Calculated properties

With SCAN, we obtain for HfSnS3Se in Pm (on the lattice of TiSnS3Se) (remark: doubtful: the gap is so narrow that the bands may be crossed or inverted) a calculated VBM–CBM gap of 0.1 eV. Experiment gives MgTe (phase not stated) a band gap of 3.6 eV. With MS2, we obtain for B8 MgTe a calculated VBM–CBM gap of 1.1 eV. Calculations on rhombohedral BiFeO3 in R3c with HSE06 yield a calculated VBM–CBM gap of 3.4 eV. With GW (G0W0@HSE06), we obtain for Cd3Y2O6 in R3m (on the lattice of Mg3Y2O6) a calculated VBM–CBM gap of 2.4 eV. Calculations on Cs2HgGeSe4 in I-42m (uniaxial strain ∥ [110]: -1.2%) with r2SCAN50+SOC yield a calculated VBM–CBM gap of 4.7 eV. With HSE06, we obtain for Ag2CdSiS3Te in Cm (+2.4% biaxial strain in the (001) plane, other dimensions held) a calculated VBM–CBM gap of 1.4 eV. Calculations on Zn2InGaP2O2 in Pm (periodic 2/2 multilayer) with HSE06 (remark: doubtful) yield a calculated VBM–CBM gap of 0.2 eV. Calculations on Li2Ga2SeTe3 in C2 with r²SCAN yield a calculated VBM–CBM gap of 2.2 eV. With SCAN, we obtain for TaNbRu2 in Imma a calculated VBM–CBM gap of 0.0 eV. Experimentally, BaSi2 (Pnma) has a band gap of 1.3 eV (orthorhombic, BaSi2 type, 300 K, indirect; one of two listed values). Calculations on orthorhombic BaSi2 with HSE06 yield a calculated VBM–CBM gap of 1.3 eV. Experimentally, HgS (phase not stated) has a band gap of 2.0 eV (pigment vermilion). With BEEF-vdW, we obtain for HgS in P3m1 a calculated VBM–CBM gap of 0.0 eV. With HSE06, we obtain for PmSc(BO3)2 in R-3 (remark: 4f levels left out) a calculated VBM–CBM gap of 6.5 eV. Calculations on Ti4C2O in C2/m with r²SCAN yield a calculated VBM–CBM gap of 0.0 eV. Calculations on Ba3Pa2As2O5 in I4/mmm with r²SCAN yield a calculated VBM–CBM gap of 0.7 eV. Calculations on Mn5Fe2Pd7 in P4/mmm (constrained to the Mn5Fe2Ni7 lattice) with PBEsol yield a calculated VBM–CBM gap of 0.0 eV. Calculations on MgCdSeTe in R3m (4 GPa) with HSE06 yield a calculated VBM–CBM gap of 2.0 eV. Calculations on LiCeP4O12 in C2/c with r2SCAN+U yield a calculated VBM–CBM gap of 2.1 eV. Calculations on Ga4Se3S in P2/m with HSE06+D3 yield a calculated VBM–CBM gap of 2.4 eV. Calculations on NbMoSi in P-62m with AM05 yield a calculated VBM–CBM gap of 0.0 eV. With GLLB-SC, we obtain for ZnZrF6 in P-31c a calculated VBM–CBM gap of 10.0 eV. With r2SCAN+SOC, we obtain for a Mg2Ir3Sb(10-10) slab in P-3m1 (15.3 Å thick layer) a calculated VBM–CBM gap of 0.0 eV. With r²SCAN, we obtain for Sc5Co4Ni in P4/mmm a calculated VBM–CBM gap of 0.0 eV. With HSE06, we obtain for Ba2Nd2Co4O11 in P2/m (remark: 4f levels left out) a calculated VBM–CBM gap of 0.0 eV. Measurements on CdS (wurtzite, P63mc) find a band gap of 2.53 eV (300 K). With HSE06+D3, we obtain for rock-salt CdS a calculated VBM–CBM gap of 1.2 eV. With HSE06, we obtain for KCePuS4 in Imma a calculated VBM–CBM gap of 0.8 eV. With r2SCAN+rVV10, we obtain for InSiTe3 in C2/m a calculated VBM–CBM gap of 0.8 eV. With HSE06+D3(BJ), we obtain for AgAuCl4 in C2/c (-2% biaxial strain in the (001) plane) a calculated VBM–CBM gap of 1.9 eV. When CuScS2 (P3m1) is measured, the band gap is 2.05 eV (powder, diffuse reflection spectroscopy). With HSE06, we obtain for CuScS2 in C2/m a calculated VBM–CBM gap of 1.8 eV. Calculations on LaYScGaC in Pmm2 (periodic 2/2 multilayer) with r²SCAN yield a calculated VBM–CBM gap of 0.0 eV. With HSE06, we obtain for BaMgCr2O8 in P-3m1 a calculated VBM–CBM gap of 4.0 eV. Calculations on KFe3F9 in Amm2 with HSE06 yield a calculated VBM–CBM gap of 1.2 eV. With HSE06, we obtain for SrCdB2O5 in C2/c a calculated VBM–CBM gap of 5.1 eV.